DFT results

tetragonal RbBa₂Cr₂Cl₁₁ (No. 139) / r2SCAN+U+rVV10 / mean atomic volume: 27.6 Å³ per atom
monoclinic YTaO₄ (No. 14) / DFT-r2SCAN / mean atomic volume: 13.1 Å³ per atom [experiment: YTaO4 (P2/c): volume 12.21 Å³/atom (diffraction)]
rhombohedral BiSbSe₃ (No. 160) / r2SCAN+rVV10 / mean atomic volume: 28.2 Å³ per atom
MgO / r2SCAN+rVV10 / mean atomic volume: 9.2 Å³ per atom [experiment: volume 9.35 Å³/atom (300 K, diffraction)]
monoclinic Sc₄PI₅ (No. 12) / r2SCAN+rVV10 / mean atomic volume: 28.6 Å³ per atom
tetragonal DyIr₂Si₂ (No. 139) / DFT-r2SCAN / mean atomic volume: 16.3 Å³ per atom
Cu2CdSiSe2Te2 (Fmm2), -1.5% biaxial strain in the (100) plane / DFT-r2SCAN / mean atomic volume: 24.7 Å³ per atom
monoclinic PbReO₄Cl (No. 12) / r2SCAN+rVV10 / mean atomic volume: 20.9 Å³ per atom [experiment: PbReO4Cl (Pmn21): volume 17.10 Å³/atom (173 K, diffraction)]
wurtzite HgS (No. 186) / HSE03 / mean atomic volume: 26.2 Å³ per atom [experiment: HgS (F-43m): volume 25.05 Å³/atom (diffraction)]
tetragonal Ra₂CuTeO₆ (No. 139) / DFT-HSE06 / mean atomic volume: 14.3 Å³ per atom
monoclinic Fe₂CuCo₂Pt₄ (No. 12) / DFT-r2SCAN / mean atomic volume: 13.4 Å³ per atom
(Ti₀.₇₅Zr₀.₂₅)₂S (No. 58), statistically disordered mixed crystal / DFT-r2SCAN / mean atomic volume: 15.7 Å³ per atom
hexagonal Nb₄AuC₂Sb (No. 187) / DFT-r2SCAN / mean atomic volume: 15.5 Å³ per atom
tetragonal MnCo₄Ni₄ (No. 139) / DFT-r2SCAN / mean atomic volume: 10.9 Å³ per atom
Ni5Ag2Sn (I4/mmm) / DFT-PBEsol / mean atomic volume: 12.9 Å³ per atom
monoclinic NaTlCuCl₆ (No. 5) / r2SCAN+U+rVV10 / mean atomic volume: 24.2 Å³ per atom
tetragonal ReFe₄ (No. 139) / PET-OMat-S (machine-learned potential) / mean atomic volume: 12.2 Å³ per atom
hexagonal LaAc₃ (No. 194) / DFT-r2SCAN / mean atomic volume: 44.8 Å³ per atom
orthorhombic Sc₄P₃S (No. 65) / r2SCAN+D3(BJ) / mean atomic volume: 18.2 Å³ per atom
In3Y3RhCuZn (P-62c) / DFT-r2SCAN / mean atomic volume: 21.4 Å³ per atom
monoclinic CaEuBr₄ (No. 10) / r2SCAN+rVV10 / mean atomic volume: 33.8 Å³ per atom
monoclinic CoPt₃ (No. 12), +3.6% isotropic strain within the (001) plane / DFT-HSE06 / mean atomic volume: 15.2 Å³ per atom [experiment: unstrained CoPt3 (Pm-3m): volume 14.06 Å³/atom (diffraction)]
hexagonal Sr₃InN₃ (No. 176) / DFT-r2SCAN / mean atomic volume: 20.4 Å³ per atom
tetragonal CoRh₁₂Pt₃ (No. 123) / DFT-r2SCAN / mean atomic volume: 13.9 Å³ per atom
FeIn (Cmmm) / PET-OMat-S (machine-learned potential) / mean atomic volume: 18.4 Å³ per atom
orthorhombic Sc₂HfRh₃ (No. 65) / DFT-r2SCAN / mean atomic volume: 16.9 Å³ per atom
tetragonal CaLaY₂Co (No. 123) / DFT-r2SCAN / mean atomic volume: 31.9 Å³ per atom
Na6H2ClF3 (Cm) / r2SCAN+D3(BJ) / mean atomic volume: 14.0 Å³ per atom
anti-CdI2-type CTa₂, external pressure of 5 GPa / DFT-r2SCAN / mean atomic volume: 13.6 Å³ per atom [experiment: CTa2 (P-3m1) at ambient pressure: volume 13.77 Å³/atom (293 K, diffraction)]
monoclinic ZnAl₂Si₂ (No. 13) / DFT-r2SCAN / mean atomic volume: 17.4 Å³ per atom
tetragonal Th₂MnCoC₂H₂ (No. 136) / DFT-r2SCAN / mean atomic volume: 13.0 Å³ per atom
rhombohedral LaNiCuGa (No. 160), +3% axial strain in the [11̄00] direction / MACE-MPA-0 (machine-learned potential) / mean atomic volume: 19.3 Å³ per atom